Simulation summary

crystal & symmetry & functional & result & measured \\
\hline
fluorite-type LaH$_2$ & - & DFT (r2SCAN) & shear modulus 36.9 GPa; tensile modulus 93.0 GPa; Poisson's coefficient ν 0.26; calculated density 5.15 g/cm^3; hydrostatic bulk modulus 64.1 GPa; A$_U$ 0.86 & density 5.14 g/cm³ (fcc), bulk modulus 66.7 GPa (at room temperature, by high-pressure x-ray diffraction) \\
monoclinic GeAs$_2$O$_5$ & P2$_1$ & DFT (r2SCAN) & shear modulus 7 GPa; tensile modulus 18 GPa & - \\
Al4Sb3As & P-43m & r2SCAN+rVV10 & shear modulus 34.7 GPa; tensile modulus 87.5 GPa; Poisson's coefficient ν 0.26; calculated density 4.14 g/cm^3; hydrostatic bulk modulus 61.2 GPa; A$_U$ 0.46 & - \\
Zr2Os3Sb2 & R3m & DFT (r2SCAN) & shear modulus 92 GPa; tensile modulus 238 GPa & - \\
orthorhombic NiPd$_4$Al & Cmmm & DFT (r2SCAN) & shear modulus 60.4 GPa; tensile modulus 163 GPa; Poisson's coefficient ν 0.35; calculated density 10.2 g/cm^3; hydrostatic bulk modulus 177 GPa; A$_U$ 1.5 & - \\
MgAg2Au8 & C2/m & DFT (r2SCAN) & shear modulus 30.3 GPa; tensile modulus 84.5 GPa; Poisson's coefficient ν 0.40; calculated density 15.8 g/cm^3; hydrostatic bulk modulus 134 GPa; A$_U$ 0.73 & - \\
tetragonal MgHf$_2$Pd$_2$ & P4/mbm & DFT (r2SCAN) & shear modulus 43.4 GPa; tensile modulus 117 GPa; Poisson's coefficient ν 0.35; calculated density 10.4 g/cm^3; hydrostatic bulk modulus 130 GPa; A$_U$ 0.46 & - \\
rhombohedral BiMgZnInO$_6$ & R3 & DFT (r2SCAN) & shear modulus 71 GPa; tensile modulus 184 GPa & - \\
MgPdO3 & R3c & DFT (r2SCAN) & shear modulus 96.7 GPa; tensile modulus 247 GPa; Poisson's coefficient ν 0.28; calculated density 5.74 g/cm^3; hydrostatic bulk modulus 186 GPa; A$_U$ 0.47 & - \\
monoclinic Li$_2$HfO$_3$ & C2/c & DFT (r2SCAN) & shear modulus 69 GPa; tensile modulus 173 GPa & - \\
cubic MnCu$_3$ & Pm$\bar{3}$m & DFT (r2SCAN) & shear modulus 53 GPa; tensile modulus 142 GPa & - \\
tetragonal V$_4$Cr$_3$Ir & P4/mmm & DFT (r2SCAN) & shear modulus 107 GPa; tensile modulus 263 GPa; Poisson's coefficient ν 0.23; calculated density 8.85 g/cm^3; hydrostatic bulk modulus 163 GPa; A$_U$ 0.33 & - \\
monoclinic Rb$_2$K$_2$IrO$_4$ & C2/m & DFT (r2SCAN) & shear modulus 17.4 GPa; tensile modulus 43.7 GPa; Poisson's coefficient ν 0.26; calculated density 4.67 g/cm^3; hydrostatic bulk modulus 26.2 GPa; A$_U$ 1.4 & - \\
CuVO2 & C2/m & r2SCAN+U & shear modulus 51 GPa; tensile modulus 138 GPa & - \\
tetragonal NbMo$_2$O$_6$ & P4$_2$/mnm & DFT (r2SCAN) & shear modulus 91 GPa; tensile modulus 240 GPa & - \\
CsSn2(AsO4)3 & R-3c & DFT (r2SCAN) & shear modulus 44.1 GPa; tensile modulus 115 GPa; Poisson's coefficient ν 0.31; calculated density 4.69 g/cm^3; hydrostatic bulk modulus 96.3 GPa; A$_U$ 0.68 & - \\
monoclinic GdNiO$_2$ & C2/m & r2SCAN+U & shear modulus 24.7 GPa; tensile modulus 69.2 GPa; Poisson's coefficient ν 0.40; calculated density 6.41 g/cm^3; hydrostatic bulk modulus 115 GPa; A$_U$ 12 & - \\
cubic CsGeBr3 & Pm-3m & r2SCAN+rVV10 & shear modulus 16.2 GPa; tensile modulus 40.9 GPa; Poisson's coefficient ν 0.26; calculated density 4.46 g/cm^3; hydrostatic bulk modulus 28.1 GPa; A$_U$ 0.62 & - \\
TiRuO4 & Cmmm & DFT (r2SCAN) & shear modulus 110 GPa; tensile modulus 288 GPa; Poisson's coefficient ν 0.31; calculated density 5.59 g/cm^3; hydrostatic bulk modulus 249 GPa; A$_U$ 1.9 & - \\
orthorhombic BaHgS$_2$ & Pmc2$_1$ & r2SCAN+rVV10 & shear modulus 19.6 GPa; tensile modulus 50.9 GPa; Poisson's coefficient ν 0.30; calculated density 6.01 g/cm^3; hydrostatic bulk modulus 42.4 GPa; A$_U$ 0.20 & density 5.92 g/cm³ (measured density) \\
theta-CuAl2 & I4/mcm & DFT (r2SCAN) & shear modulus 43.7 GPa; tensile modulus 116 GPa; Poisson's coefficient ν 0.33; calculated density 4.52 g/cm^3; hydrostatic bulk modulus 115 GPa; A$_U$ 0.68 & shear modulus 41.4 GPa (4.2 K, ultrasonic pulse-echo), Young's modulus 105 GPa (body-centred tetragonal), Poisson's ratio 0.34 (4.2 K, ultrasonic pulse-echo), density 4.36 g/cm³ (θ), bulk modulus 117 GPa (powder, equation of state fit) \\
orthorhombic Ba$_4$Ti$_3$O$_{10}$ & Fmm2 & r2SCAN+rVV10 & shear modulus 60 GPa; tensile modulus 153 GPa & - \\
MgZn2S3 & Cmc21 & r2SCAN+rVV10 & shear modulus 28 GPa; tensile modulus 75 GPa & - \\
orthorhombic LaSnGe & Cmcm & DFT (r2SCAN) & shear modulus 36.5 GPa; tensile modulus 92.0 GPa; Poisson's coefficient ν 0.26; calculated density 6.64 g/cm^3; hydrostatic bulk modulus 62.7 GPa; A$_U$ 0.60 & - \\
AuErNi$_{4}$ & F$\bar{4}$3m & DFT (r2SCAN) & shear modulus 75.7 GPa; tensile modulus 197 GPa; Poisson's coefficient ν 0.30; calculated density 12.2 g/cm^3; hydrostatic bulk modulus 167 GPa; A$_U$ 0.04 & - \\
hexagonal LiCu$_3$ & P6$_3$/mmc & DFT (r2SCAN) & shear modulus 45 GPa; tensile modulus 118 GPa & - \\
SrP15 & P-1 & r2SCAN+rVV10 & shear modulus 18.4 GPa; tensile modulus 46.1 GPa; Poisson's coefficient ν 0.25; calculated density 2.71 g/cm^3; hydrostatic bulk modulus 24.0 GPa; A$_U$ 6.3 & - \\
rhombohedral Al$_3$CrS$_6$ & R3 & DFT (r2SCAN) & shear modulus 51.7 GPa; tensile modulus 127 GPa; Poisson's coefficient ν 0.23; calculated density 3.06 g/cm^3; hydrostatic bulk modulus 78.5 GPa; A$_U$ 0.27 & - \\
W(PO4)F & C2/c & r2SCAN+U & shear modulus 22.6 GPa; tensile modulus 60.6 GPa; Poisson's coefficient ν 0.34; calculated density 5.24 g/cm^3; hydrostatic bulk modulus 60.7 GPa; A$_U$ 9.3 & - \\
orthorhombic Mn$_5$FeCo$_6$ & Cmmm & DFT (r2SCAN) & shear modulus 115 GPa; tensile modulus 291 GPa; Poisson's coefficient ν 0.27; calculated density 8.26 g/cm^3; hydrostatic bulk modulus 208 GPa; A$_U$ 0.21 & - \\
AgBi2SbS5 & Cmc21 & r2SCAN+rVV10 & shear modulus 16.2 GPa; tensile modulus 42.6 GPa; Poisson's coefficient ν 0.32; calculated density 6.09 g/cm^3; hydrostatic bulk modulus 37.2 GPa; A$_U$ 0.87 & - \\
cubic IrSi$_2$ & Fm$\bar{3}$m & DFT (r2SCAN) & shear modulus 28 GPa; tensile modulus 81 GPa & - \\